Comparing methods with experiment: lattice constant a

elpasolite Rb2NaFeF6. Calculations give 8.614 Å with PBE, 8.614 Å with PBE+U and 8.422 Å with r2SCAN. Measurements give 8.462 Å (elpasolite).

4H-CdBr2. Calculations give 3.997 Å with PBE+D3(BJ) and 4.021 Å with HSE06+D3. Measurements give 3.985 Å (Cd(OH)Cl type (C27)).

EuPo (Fm-3m). Calculations give 6.544 Å with PBEsol. Experiment gives 6.72 Å (NaCl type, 298 K).

akimotoite (MgSiO3) (R-3). Calculations give 4.724 Å with PBE0, 4.701 Å with LDA, 4.748 Å with PBEsol, 4.73 Å with r2SCAN and 4.783 Å with PBE. Measurements give 4.746 Å (akimotoite (ilmenite type), 298 K, X-ray diffraction) and 4.736 Å (akimotoite (ilmenite type), 298 K).

hcp Li (P63/mmc). Calculations give 3.052 Å with PBEsol and 3.049 Å with PBE. Measurements give 3.111 Å (alpha, hcp (Mg type), below 72 K), 3.09 Å (hcp, 78 K), 3.08 Å (hcp, 78 K, structure assignment uncertain) and 3.1 Å (A3, formed by spontaneous transformation at -195 C).

Th2Ge (I4/mcm). Calculations give 7.429 Å with r2SCAN. Experiment gives 7.412 Å (x-ray diffraction).

YbPo (Fm-3m). Calculations give 6.463 Å with r2SCAN. In the lab it is 6.542 Å (NaCl type, 298 K).

Zr2PbC (P63/mmc). Calculations give 3.408 Å with r2SCAN. Experiment gives 3.38 Å (MAX phase) and 3.384 Å (powder).

UReB3 (P63/mmc). Calculations give 5.061 Å with r2SCAN. In the lab it is 5.083 Å (diffraction).

ErFe4Al8 (I4/mmm). Calculations give 8.677 Å with PBE. Measurements give 8.73 Å (ThMn12 type, X-ray diffraction).

YNi2Ge2 (I4/mmm). Calculations give 4.037 Å with r2SCAN, 4.073 Å with PBE and 4.012 Å with PBEsol. Experiment gives 4.043 Å (CeAl2Ga2 type) and 4.042 Å (ThCr2Si2 type).

Ni3In2S2 shandite. Calculations give 5.433 Å with PBE and 5.319 Å with PBEsol. Experiment gives 5.37 Å (shandite, 300 K, hexagonal setting, X-ray diffraction), 5.365 Å (powder XRD) and 5.371 Å (293 K, X-ray diffraction).

TiP2O7 (Pa-3). Calculations give 8.163 Å with PBEsol. In the lab it is 7.8 Å (K6_1) and 7.82 Å (K6_1 type).

K2HgSnSe4 (I-42m). Calculations give 8.12 Å with r2SCAN, 8.01 Å with PBEsol and 8.19 Å with HSE06. Measurements give 8.068 Å (diffraction).

Fe4Ta2O9 (P-3c1). Calculations give 5.212 Å with PBE. Measurements give 5.232 Å (trigonal corundum-derived, 296 K, powder XRD).

LuTi2Ga4 (I4/mmm). Calculations give 6.641 Å with r2SCAN. In the lab it is 6.662 Å (YbMo2Al4 type).